Computed values

At the HSE level, NaCl-type SrO shows a computed E_g of 4.79 eV. As measured, it has a band gap of 5.7 eV.
At the HSEsol level, RbYSe2 [R-3m] shows a computed E_g of 2.67 eV.
At the r²SCAN level, La2MnVO6 [P21/c] shows a computed E_g of 0.14 eV.
At the HSE06+D3(BJ) level, cubic perovskite LaAlO3 shows a computed E_g of 4.90 eV. Experimentally, LaAlO3 (perovskite, R-3c) has a band gap of 5.6 eV.
At the GGA-PBE level, a sheet of GeBiSbTe4 (-2% uniaxial strain in its plane, at right angles to a shortest lattice vector) shows a computed E_g of 0.36 eV.
At the r2SCAN+rVV10 level, CsI [Fm-3m] shows a computed E_g of 4.45 eV. In the lab, CsI (Pm-3m) shows a band gap of 6.37 eV.
According to DD-RSH-CAM with spin-orbit coupling, Cd3AsBr3 [Pm] has a computed E_g of 2.39 eV.
According to r²SCAN, YSbSiO6 [P312] has a computed E_g of 4.78 eV.
At the HSE level, rorisite (CaClF) [P4/nmm] shows a computed E_g of 7.29 eV.
According to r²SCAN, Ni7CuSb2 [C2/m] has a computed E_g of 0.00 eV.
At the HSE level, layered perovskite Rb2MgF4 shows a computed E_g of 8.74 eV.
At the r2SCAN+rVV10 level, RbAlSi [C2/m] shows a computed E_g of 0.69 eV.
According to HSE, KInO2 [R-3m] has a computed E_g of 3.73 eV.
At the r2SCANh level, Sr4Lu6O13 [P2_1/m] shows a computed E_g of 4.17 eV.
According to HSE06@PBE, rock-salt AgCl has a computed E_g of 2.35 eV. Experiment gives it a band gap of 3.3 eV (rock-salt, indirect).
According to HSE, MgSeO3 [Pnma] has a computed E_g of 5.61 eV.
At the LDA level, LaPt5 [P6/mmm] (at the lattice parameters of LaZn5) shows a computed E_g of 0.00 eV. Experimentally, unstrained LaPt5 (CaCu5 type, P6/mmm) has a band gap of 0 eV (a metal, no gap).
According to r²SCAN, Li2Zn3O4 [Pmn21] has a computed E_g of 1.71 eV.
According to PBE0, ZnCr2O2Se2 [Cm] (spins alternating (010) planes) (remark: doubtful: the step to a band edge, which was taken from another method's bands, may not hold here) has a computed E_g of 2.11 eV.
According to r²SCAN, Ca13Mg8Te7O42 [R3] has a computed E_g of 3.94 eV.
At the optB86b-vdW level, SrSbI [P4/nmm] shows a computed E_g of 0.00 eV.
At the r2SCAN+rVV10 level, KTaSe3 [Pm-3m] shows a computed E_g of 0.00 eV.
At the HSE06@PBE level, GeSi3O8 [C2] (+1% (001) biaxial strain, out-of-plane dimension fixed) shows a computed E_g of 6.55 eV.
At the HSE level, KIO3 [R3c] shows a computed E_g of 4.08 eV. Experiment gives KIO3 (P1) an optical gap of 4.02 eV (single crystal, 298 K, optical absorption edge).